According to HSE06, ZnS in P3m1 has a theoretical smallest direct gap of 3.305 eV. Experiment gives ZnS (F-43m) a band gap of 3.7 eV (295 K, optical transmission).
According to BEEF-vdW, the monoclinic Al₆P₅Sb(100) surface in C2 (thickness t = 11.8 Å) has a theoretical smallest direct gap of 1.055 eV.